Crystal & Space group & expt. & Method & Remark & Energy of formation [eV/atom] \\
\hline
A15 Mo$_3$Os & - & - & r²SCAN & - & 0.01 \\
tetragonal Sc$_4$IrZn$_3$ & P4/mmm & - & r²SCAN & - & -0.59 \\
tetragonal MnAg$_3$ & P4/nmm & - & r²SCAN & - & 0.03 \\
monoclinic Cu$_3$V$_2$O$_8$ & P2$_1$/c & - & r2SCAN+U & - & -1.64 \\
orthorhombic Zr$_3$O$_3$N$_2$ & Cmcm & - & r²SCAN & - & -2.90 \\
orthorhombic MgCr$_2$V$_2$S$_8$ & Imm2 & - & r²SCAN & - & -1.11 \\
tetragonal CdGa$_2$ & I4/mmm & - & WC & doubtful: it includes the strain energy of another functional's geometry & 0.04 \\
orthorhombic GdBiF$_6$ & Amm2 & - & r²SCAN & - & -3.49 \\
MnRh2Ga2Al2 & P4mm & - & r²SCAN & - & -0.60 \\
CsSrYBr6 & P-31c & - & r2SCAN+rVV10 & - & -2.20 \\
Ge2N2S & Cmc21 & - & optB88-vdW & doubtful: it includes the strain energy of another functional's geometry & -0.19 \\
SrCaSmBiO6 & P-1 & - & r2SCAN+rVV10 & - & -2.67 \\
orthorhombic KGaF$_4$ & Pnma & - & r²SCAN & - & -3.03 \\
orthorhombic Cs$_2$ScSe$_3$ & Cmcm & - & r2SCAN+rVV10 & - & -1.58 \\
GeSe2 & P42/nmc & GeSe2 (P21/c): formation enthalpy = -102 kJ/mol (by combustion calorimetry in fluorine) & r²SCAN & - & -0.28 \\
tetragonal Ag$_3$Ga$_2$P$_3$ & P$\bar{4}$m2 & - & r2SCAN+rVV10 & - & -0.03 \\
monoclinic HgSiSe & P2$_1$/m & - & GGA-PBEsol & - & -0.01 \\
rhombohedral AcAlH$_6$ & R$\bar{3}$m & - & r²SCAN & - & -0.44 \\
orthorhombic Mg$_2$In & Pmmn & - & DFT-LDA & - & -0.10 \\
monoclinic TlMn$_2$S$_4$ & P2/m & - & HSEsol & - & -0.64 \\
monoclinic SrNiAu$_{11}$ & C2/m & - & r²SCAN & - & -0.20 \\
tetragonal Na$_2$BaTa$_2$O$_7$ & I4/mmm & - & r²SCAN & - & -2.94 \\
BaMo(AsO4)2 & P-3 & - & r2SCAN+U & - & -2.01 \\
monoclinic CaPdO$_2$ & C2/m & - & r²SCAN & - & -1.86 \\